DFT results

Compound	Symmetry	System	Method	Result	expt.
Sn$_{2}$GeSSe$_{5}$	P3m1, No. 156	[11$\bar{2}$0], [1$\bar{1}$00] shear strain component = +1.8%	HSE06+D3(BJ)	calculated smallest direct gap 1.019 eV; energy relative to the unstrained cell 0.956 meV/atom; shear stress 0.746 GPa	-
Pb$_{2}$TiSnO$_{6}$	P4mm, No. 99	-	WC	calculated smallest direct gap 2.079 eV	-
PbCl$_{2}$F	I4/mmm, No. 139	-	MS-PBEl	calculated smallest direct gap 1.247 eV	-
Zn2CdTe3	Cmc21	-	r²SCAN+D3(BJ)-ATM	calculated smallest direct gap 1.639 eV	-
isokite (CaMgPO$_{4}$F)	-	-	HSE	calculated smallest direct gap 7.623 eV	-
CdGePSb	I2$_{1}$2$_{1}$2$_{1}$, No. 24	at the lattice parameters of CdGePAs	HSE	calculated smallest direct gap 0.932 eV	-
Al$_{2}$InGaNSb$_{3}$	Amm2, No. 38	-	HISS+SOC	calculated smallest direct gap 0.865 eV; hole mass (harmonic mean over directions) 0.441 m_e	-
Mg$_{2}$ZnCdHf$_{2}$O$_{8}$	Imm2, No. 44	at the lattice parameters of Mg$_{2}$ZnCdPt$_{2}$O$_{8}$	r²SCAN+D3(BJ)-ATM	calculated smallest direct gap 3.888 eV	-
Pb$_{2}$SeTe	Pmm2, No. 25	uniaxial ε_[010] = +2.4%, ε$_{⊥}$ = 0	HSE	calculated smallest direct gap 0.867 eV; energy relative to the unstrained cell 5.828 meV/atom; uniaxial stress, positive in tension 2.265 GPa	unstrained PbSe0.5Te0.5 (alloy, Fm-3m): band gap = 0.3 eV (300 K, optical gap)
Mg3CdZn2Se6	P3m1	-	HSE	calculated smallest direct gap 2.231 eV	-
Al$_{2}$SiO$_{5}$	Pnnm, No. 58	-	TASK	calculated smallest direct gap 7.659 eV	band gap = 9.2 eV (andalusite, 300 K, normal-incidence specular reflectance)
cinnabar (HgS)	P3221	-	PBEsol+D3	calculated smallest direct gap 0.692 eV	band gap = 2.0 eV (α (cinnabar, hexagonal))
HfTi$_{3}$O$_{8}$	P2/m, No. 10	-	HSE	calculated smallest direct gap 3.598 eV	-
InGaAlAs$_{3}$	Imm2, No. 44	-	MS2	calculated smallest direct gap 0.927 eV	-
HgIn$_{2}$O$_{4}$	Fd$\bar{3}$m, No. 227	-	HSE	calculated smallest direct gap 1.731 eV; shear modulus (Hill average) 46.17 GPa; Young's modulus (Hill average) 125.3 GPa; elastic constant C11 185.7 GPa; elastic constant C12 126.1 GPa; elastic constant C44 61.96 GPa	-
zinc(II) selenide	P4$_{2}$/mnm, No. 136	+1.5% biaxial (100) strain at constant perpendicular cell length	r²SCAN	calculated smallest direct gap 1.829 eV	ZnSe (F-43m): band gap = 2.7 eV (p-type)